Formula  Space group  Case  experimental value  Theory  Remark  Result
Sc2Fe3Cu  P63/mmc  -  -  r2SCAN  -  electrons per atom (filled shells, Sc 3d) 2.0; band centre from the Fermi level (filled shells, Sc 3d) -1.78 eV; electrons per atom (filled shells, Fe 3d) 6.8; band centre from the Fermi level (filled shells, Fe 3d) -2.38 eV; electrons per atom (filled shells, Cu 3d) 9.6; band centre from the Fermi level (filled shells, Cu 3d) -3.61 eV
tetragonal LaRuGe  No. 129  -  -  r2SCAN  -  resistivity at 300 K 68 μΩ cm
YHfIr2  P4/mmm  -  -  HSE06  doubtful: it includes the strain energy of another functional's geometry  formation energy -1.1 eV per atom
La3Ir2Al4  C2/m  -  -  r2SCAN  -  electrons per atom (filled shells, Al 3p) 2.0; band centre from the Fermi level (filled shells, Al 3p) -2.45 eV
tetragonal NaCeO2  No. 141  -  -  r²SCAN+U  -  energy above hull 0.0 meV/atom; density 5.15 g/cm³
HoN  Fm-3m  -  volume 14.44 Å³/atom (diffraction)  BLYP  -  volume 15 Å³ per atom
MnB12H12  C2/m  -  -  r²SCAN+rVV10  -  largest spin moment within a sphere 3.93 μB
SrTiGeO5  P21/c  -  -  r2SCAN  -  electronic permittivity 4.21; ionic permittivity 21.2; refractive index 2.05; birefringence 0.166; reflectance below the gap 0.119; electronic polarisability 12.6 Å³ per formula unit
triclinic TlGeTaS5  No. 2  -  -  r2SCAN  -  formation energy -0.8 eV per atom
MgZrN2  Pnma  electrons  -  HSE06+SOC  -  Seebeck coefficient at 600 K (doping 1e+18 per cm³) -579 μV/K; Seebeck coefficient at 600 K (doping 1e+19 per cm³) -382 μV/K; Seebeck coefficient at 600 K (doping 1e+20 per cm³) -191 μV/K; Seebeck coefficient at 600 K (doping 1e+21 per cm³) -60 μV/K
Hf4CoP  P4/mcc  -  -  r2SCAN  -  highest phonon frequency 305 cm-1; mean phonon frequency 146 cm-1; Debye temperature of the mean phonon frequency 280 K; widest phonon gap 7 cm-1; zero point energy 27.2 meV/atom; isochoric specific heat at 298 K 0.177 J/(g K)
O0.5714In0.1429Ga0.1429Zn0.1429 glass  -  S incorporated on the O site  -  HSE06  this method failed its lab check; a learned potential made the glass  standard deviation over sites of the transition level above valence band (+2/+1) 0.39 eV; standard deviation over sites of the transition level above valence band (+1/0) 0.21 eV; standard deviation over sites of the transition level above valence band (+2/0) 0.25 eV
monoclinic Y(SeO3)F(100) surface  No. 11  outermost layer F, subsurface Se  -  r2SCAN  -  surface energy 0.6 J/m²
rhombohedral Zn3FeInO6  No. 160  -  -  r²SCAN+U  -  net magnetic moment 0.0 μB per atom
Ag2Ta4O11  R-3c  Sm on Ag's site, in equilibrium with the phases into which the crystal would decompose  -  r²SCAN with HSE06 band edges  further charges may be stable  formation energy with Fermi level at valence band top (charge +2) -2.88 eV; formation energy with Fermi level at valence band top (charge +1) 1.24 eV; formation energy with Fermi level at valence band top (charge 0) 5.37 eV
monoclinic BeSnPSb  No. 9  in the BeSnPAs lattice  -  PBEsol  -  bulk modulus 99 GPa